Simulation summary

compound; space group; measured; functional; remark; result
Cm2O2S; P-3m1; -; r²SCAN; -; spacing between the uppermost valence band and the next one of like spin 0.00 eV
rhombohedral ZrRu; R-3m, No. 166; ZrRu (Pm-3m): volume 17.16 Å³/atom (diffraction); LDA; -; mean atomic volume 16.5 Å3/atom
orthorhombic Mn3ClF5; Cmmm, No. 65; -; r2SCAN+U; -; "energy above the convex hull 37 meV/atom; crystal density 3.79 g/cm^3"
CdReF6; R-3; -; r²SCAN; -; theoretical Eg 2.51 eV
Hf3TaSb; C2/m; -; r²SCAN; -; "Sb 5p PDOS per atom integrated over occupied states 3.6; Sb 5p-band center vs. EF (occupied states) -3.91 eV"
tetragonal Ga3Au4Sr2Sb; P-4m2, No. 115; -; r²SCAN; -; "spectral width of the indefinite-permittivity range 0.00 eV; absorptive part ε2 of the interband dielectric function averaged from 800 to 2500 nm 35"
cubic Ga3RuY; Pm-3m, No. 221; -; r²SCAN; -; "free-carrier plasma frequency 3.45 eV; root mean square (RMS) electron velocity on the Fermi surface 4.80 ×10⁵ m/s; ρ·λ 21.4 ×10⁻¹⁶ Ω m²"
monoclinic WLaO4F; C2/m, No. 12; -; r²SCAN; -; "n-type DOS effective mass 1.5 m_e; Nc at 300 K 4.5e+19 cm⁻³; energy separation to the next conduction band 0.23 eV; hole effective mass mp* 22 m_e; m*_DOS,h 15 m_e; effective density of states at the valence band edge at 300 K 1.4e+21 cm⁻³"
Ba3Sr3Mo2N8; P212121; -; r²SCAN; -; mean atomic volume 19.7 Å3/atom
rhombohedral Sr2N (distrontium nitride); R-3m, No. 166; -; r2SCAN+D3(BJ); -; softest optical mode frequency at q = 0 (negative if unstable) 103.1 cm-1
orthorhombic Zn2MgBa; Amm2, No. 38; -; PBEsol; -; ΔHf -0.08 eV per atom
tetragonal InIr2Zr; P4/mmm, No. 123; -; MACE-MPA-0 (machine-learned potential); -; softest optical mode frequency at q = 0 (negative if unstable) 75.64 cm-1
orthorhombic SnMgBaAs2; Cmc21, No. 36; -; HSE06; -; theoretical Eg 1.20 eV
triclinic C12H16Cl5N2Sb; P-1, No. 2; -; r2SCAN+rVV10; -; mean atomic volume 11.9 Å3/atom
AgAl; Cmme; -; BEEF-vdW; doubtful; density of electronic states g(E) within roughly 0.2 eV on either side of the Fermi level 0.283 states/eV per atom
orthorhombic Au2La5O2; Fmmm, No. 69; -; r2SCAN+rVV10; metallic, and in good metals electrons carry most of the heat; "Pugh's ratio B/G 3.37; compressional wave velocity 3.59 km/s; transverse wave speed cT 1.65 km/s; Debye sound velocity vD 1.86 km/s; Debye temperature (ΘD) 187 K; κL,min 0.43 W/m-K"